## AgRhF₄ (P2₁/c)
r2SCAN results
V/N: 13.1 A^3/atom

## Ta₈Ag (I4/mmm)
EAM (force field) results
V/N: 18.1 A^3/atom

## Rb₂SrCdBi₂ (P4̄m2)
PET-OMAD-S (machine-learned potential) results
V/N: 39.4 A^3/atom

## CsCrP₂Se₃S₄ (C2)
r2SCAN+rVV10 results
V/N: 26.7 A^3/atom

## NbNiCuAl (P6₃mc)
vdW-DF3-opt1 results
V/N: 13.7 A^3/atom

## Ca₄Mg₃Cu (P4/mmm)
r2SCAN results
V/N: 28.8 A^3/atom

## Ca3Ag3As2Sb (P-62m)
MACE-MPA-0 (machine-learned potential) results
V/N: 22.9 A^3/atom

## HoNiPb₅ (Pm)
r2SCAN results
V/N: 27.4 A^3/atom

## K3Ce3UTe8 (R-3m)
r2SCAN+rVV10 results
V/N: 39.6 A^3/atom

## Sc₂SSeTe (Pm)
r2SCAN+D3(BJ) results
V/N: 24.8 A^3/atom

## Y2Zr2Ag (I4/mmm)
r2SCAN results
V/N: 25.1 A^3/atom

## ZrGa2In (P4/mmm)
r2SCAN results
V/N: 18.9 A^3/atom

## InV₂O₅ (Cmcm)
r2SCAN+U results
V/N: 12.1 A^3/atom

## Be2C (Fm-3m)
r2SCAN results
V/N: 6.7 A^3/atom
experiment: volume 6.77 Å³/atom (diffraction)

## Y₆NbO₁₂ (R3̄)
MACE-MPA-0 (machine-learned potential) results
V/N: 14.0 A^3/atom

## MgNiPdGa (F4̄3m)
r2SCAN results
V/N: 13.8 A^3/atom